r2SCAN+SOC gives hole-type charge carriers in TaAg3Te4 (No. 215) a 900 K Seebeck coefficient when doped to 1e+18 carriers per cubic centimeter of 649 μV/K, a 900 K Seebeck coefficient when doped to 1e+19 carriers per cubic centimeter of 454 μV/K, a 900 K Seebeck coefficient when doped to 1e+20 carriers per cubic centimeter of 264 μV/K and a 900 K Seebeck coefficient when doped to 1e+21 carriers per cubic centimeter of 105 μV/K.
PBEsol+DMFT gives Pt3MnSe8 (No. 12) a largest screened d-shell local moment in the paramagnetic phase of 3.484 μB and a highest instantaneous on-site magnetic moment of the d electrons of 3.677 μB.
r2SCAN meta-GGA predicts that RuCo2MgC (No. 123) has a net magnetization of 0.00 μB per atom.
HSE06 hybrid DFT gives the Sr2SiO4(110) surface (No. 11) (7.7 Å film) a calculated direct band gap of 3.777 eV.
r2SCAN+rVV10 gives CeYSbI2 (P3m1) an abs(m_spin) on Ce (SOC) of 1.07 μB.
r2SCAN+U+rVV10 predicts that RbTiBr3 (P-1) has a phonon free energy at 50 K of 18 meV per atom, a phonon free energy at 100 K of 10 meV per atom, a phonon free energy at 200 K of -22 meV per atom, a phonon free energy at 298 K of -64 meV per atom, a phonon free energy at 600 K of -240 meV per atom and a phonon free energy at 1000 K of -533 meV per atom.
r2SCAN meta-GGA gives SrIrPdGaSn (P4/nmm) a crystal density of 8.99 g/cm³.
r2SCAN with HSE06 band edges predicts that a C substitutional on N in AlGa2N3 (No. 44) (site 4d at 0 0.16 0.76, in the growth that favours it most) has an E_f(q = +2, E_F = E_VBM) of 2.92 eV, an E_f(q = +1, E_F = E_VBM) of 2.21 eV, an E_f(q = 0, E_F = E_VBM) of 2.81 eV and an E_f(q = -1, E_F = E_VBM) of 4.23 eV.
r2SCAN meta-GGA predicts that matlockite-type SrBrF (at 300 K) has a cubic-to-harmonic force ratio in percent at classical thermal displacements of 18, a percentage contribution of four-phonon processes to the scattering of heat-carrying phonons of 14 and a 100 × κ_C/(κ_P + κ_C) of 5.
r2SCAN meta-GGA gives Au2Mg2LaGe2 (No. 166) a L* of 75, a CIELAB a* of -1, a CIELAB b* of -3 and a C* of 3.
Experimentally, Mg2SiO4 (Pnma) has a quadrupole coupling of 4.996 MHz (for Mg, for ²⁵Mg, the larger of two sites' couplings, by nuclear magnetic resonance, on a single crystal). r2SCAN meta-GGA predicts that Mg2SiO4 (No. 122) has a principal component of the electric field gradient at the magnesium site of -1.74 ×10²¹ V/m², a Mg-site field-gradient asymmetry parameter of 0.31, a Mg quadrupolar coupling magnitude of 8.36 MHz, a Mg NQR frequency ν_NQR (highest line) of 2.46 MHz, a principal component of the electric field gradient at the silicon site of 1.05 ×10²¹ V/m² and a Si-site field-gradient asymmetry parameter of 0.00.
r2SCAN meta-GGA gives NiAl on top of ZnTe(001) an energy per unit interface area of 1.35 J/m^2.
DFT-LDA gives CsCuC2 (P4/mmm) (remark: doubtful) a hole effective mass m_h* harmonically averaged over directions of 0.673 m0.
r2SCAN with HSE06 band edges gives a Sm substitutional on Ta in Ta2O5 (No. 8) (site 2a at 0.48 0 0.45) (remark: 4f levels left out) a charge-state transition level (+2/−1) referenced to the VBM of 0.91 eV, a charge-state transition level (+2/−1) under the CBM of 3.72 eV, a charge-state transition level (−1/−2) referenced to the VBM of 1.04 eV and a charge-state transition level (−1/−2) under the CBM of 3.60 eV.
r2SCAN meta-GGA predicts that TmRh3B2 (P6/mmm) has a principal component of the electric field gradient at the rhodium site of 7.07 ×10²¹ V/m², a Rh-site field-gradient asymmetry parameter of 0.79, a principal component of the electric field gradient at the boron site of -0.47 ×10²¹ V/m², a B-site field-gradient asymmetry parameter of 0.00, a B quadrupolar coupling magnitude of 0.457 MHz and a B NQR frequency ν_NQR (highest line) of 0.228 MHz.
r2SCAN+rVV10 predicts that BiAlSe2 (C2/c) has a reflectivity at 450 nm of 38 %, a reflectivity at 550 nm of 41 %, a reflectivity at 633 nm of 33 % and a reflectivity at 650 nm of 33 %.